Simulation summary

[r²SCAN] Ca3N2 (Ia-3), at 600 K: lattice thermal conductivity κL = 3.3 W/(m K), κL (isotopically pure) = 3.6 W/(m K), lattice contribution to the thermal conductivity with 100 nm grains = 2.7 W/(m K), isochoric volumetric heat capacity = 2.15 MJ/(m³ K), Cv-weighted anharmonic phonon linewidth as % of frequency = 5.1
[r2SCAN+U] TiIn2MnO6 (R3, no. 146), at T = 600 K: lattice thermal conductivity along the a axis = 3.6 W/(m K), LTC along the b-axis = 3.6 W/(m K), lattice part of the thermal conductivity along c = 3.5 W/(m K)
[r2SCAN+U] CrInCu2O4 (P-3m1, no. 164), at T = 300 K: lattice thermal conductivity along the a axis = 28 W/(m K), LTC along the b-axis = 28 W/(m K), lattice part of the thermal conductivity along c = 40 W/(m K)
[r²SCAN] thallium(I) phosphate (P63, no. 173), at T = 300 K: lattice thermal conductivity along the a axis = 0.49 W/(m K), LTC along the b-axis = 0.49 W/(m K)
[r²SCAN] scheelite-type hafnium silicate (I41/a, no. 88), at T = 300 K: lattice thermal conductivity along the a axis = 18 W/(m K), LTC along the b-axis = 18 W/(m K), lattice part of the thermal conductivity along c = 11 W/(m K) [lab value: HfSiO4 (I41/amd): thermal conductivity 13.3 W/(m K) (polycrystal, 97.6% dense, 303 K, laser flash and hot disk)]
[r²SCAN] CaInAlS4 (Cmcm), at 600 K: lattice thermal conductivity along the a axis = 2.1 W/(m K), LTC along the b-axis = 1.5 W/(m K), lattice part of the thermal conductivity along c = 3.0 W/(m K)
[r2SCAN+rVV10] Ga4InAgTe8 (C2, no. 5), at T = 600 K: lattice thermal conductivity along the a axis = 1.2 W/(m K), LTC along the b-axis = 1.2 W/(m K), lattice part of the thermal conductivity along c = 1.2 W/(m K)
[r²SCAN] calcium zinc oxysulfide (Cmc21, no. 36), at T = 600 K: lattice thermal conductivity along the a axis = 3.8 W/(m K), LTC along the b-axis = 3.0 W/(m K), lattice part of the thermal conductivity along c = 3.1 W/(m K)
[r2SCAN+rVV10] ScSbS3 (P21/m, no. 11), at T = 600 K: lattice thermal conductivity along the a axis = 2.8 W/(m K), LTC along the b-axis = 4.3 W/(m K), lattice part of the thermal conductivity along c = 0.73 W/(m K)
[r²SCAN] HZO (Cmmm, no. 65), at T = 600 K: lattice thermal conductivity along the a axis = 6.9 W/(m K), LTC along the b-axis = 7.7 W/(m K), lattice part of the thermal conductivity along c = 13 W/(m K)
[r²SCAN] DySeO3Cl (Pnma, no. 62), at T = 300 K: lattice thermal conductivity along the a axis = 1.1 W/(m K), LTC along the b-axis = 3.5 W/(m K), lattice part of the thermal conductivity along c = 1.9 W/(m K)
[r²SCAN] alpha-beryllium sulfate, at T = 600 K: lattice thermal conductivity κL = 6.3 W/(m K), κL (isotopically pure) = 6.3 W/(m K), lattice contribution to the thermal conductivity with 100 nm grains = 5.5 W/(m K), lattice thermal diffusivity = 2.2 mm²/s, isochoric volumetric heat capacity = 2.91 MJ/(m³ K), Cv-weighted anharmonic phonon linewidth as % of frequency = 2.8
[r²SCAN] YMnS3 (Pnma), at 300 K: lattice thermal conductivity κL = 1.7 W/(m K), κL (isotopically pure) = 1.7 W/(m K), lattice contribution to the thermal conductivity with 100 nm grains = 1.4 W/(m K), lattice thermal diffusivity = 0.88 mm²/s, isochoric volumetric heat capacity = 1.94 MJ/(m³ K), Cv-weighted anharmonic phonon linewidth as % of frequency = 3.2
[r²SCAN] MgSr3GeN4 (Pnna, no. 52), at T = 600 K: lattice thermal conductivity κL = 2.1 W/(m K), κL (isotopically pure) = 2.1 W/(m K), lattice contribution to the thermal conductivity with 100 nm grains = 1.7 W/(m K), lattice thermal diffusivity = 0.87 mm²/s, isochoric volumetric heat capacity = 2.39 MJ/(m³ K), Cv-weighted anharmonic phonon linewidth as % of frequency = 4.2
[r2SCAN+U] VMnF4 (P21/c, no. 14), at T = 300 K: lattice thermal conductivity along the a axis = 7.3 W/(m K), LTC along the b-axis = 6.2 W/(m K), lattice part of the thermal conductivity along c = 7.9 W/(m K)
[r²SCAN] magnesium orthosilicate (Cmc21, no. 36), at T = 300 K: lattice thermal conductivity κL = 9.9 W/(m K), κL (isotopically pure) = 10 W/(m K), lattice contribution to the thermal conductivity with 100 nm grains = 7.4 W/(m K), lattice thermal diffusivity = 3.1 mm²/s, isochoric volumetric heat capacity = 3.21 MJ/(m³ K), Cv-weighted anharmonic phonon linewidth as % of frequency = 2.3 [lab value: Mg2SiO4 (Pnma): thermal conductivity 0.034 W/(cm K) (ceramic, 298 K, sintered, bulk density 2.8 g/cm3)]